First-principles data

crystal  symmetry  case  functional  remark  result  measured
La6FeGe2S14  #143  -  DFT-r2SCAN  -  effective mass of holes in the c direction 2.4 mₑ  -
C15 CaAl2  #227  -  DFT-PBE  -  V/N 21 Å^3/atom  volume 21.49 Å³/atom (diffraction)
Ni2CoTe2  #166  -  DFT-r2SCAN  -  maximum magnetic moment on an individual atom 1.58 Bohr magnetons; Js 0.00 T; absolute value of the spin polarization at EF 0.00 %  -
NiNbGe2  #129  V(Ge)^{×} defect (4-fold site), 32-atom supercell  DFT-PBEsol  doubtful  total spin moment per cell 0.000 Bohr magnetons  -
ScRh3Si7  R-3c  -  DFT-r2SCAN  -  computed band gap 0.0 eV  -
MgHf3N4  #221  -  r2SCAN+rVV10  -  compression modulus 264 GPa  -
Sr2Au2ZnSi5  #38  -  LDA (VWN)  -  computed band gap 0.0 eV  -
Ti4C3P  #194  -  DFT-r2SCAN  -  mean interband ε″ (800–2500 nm) 29  -
SrAuIn2Ge  I4mm  +0.5% uniaxial strain along [110]  PET-OMat-S (machine-learned potential)  -  E_strained − E_unstrained 0.145 meV per atom; σ (uniaxial, tension positive) 0.335 GPa  -
Na2MgZn2Se4  #12  -  DFT-r2SCAN  -  E_hull 46 meV per atom; atomization energy per atom 2.98 eV per atom; theoretical density 4.20 g cm⁻³  -
Sc4Ga3N7  R-3m  on the lattice of Sc4In3N7  DD-PBE0+SOC  -  computed minimum direct band gap 1.505 eV  -
Dy2CuGe6  #38  -  DFT-r2SCAN  -  V/N 19 Å^3/atom  -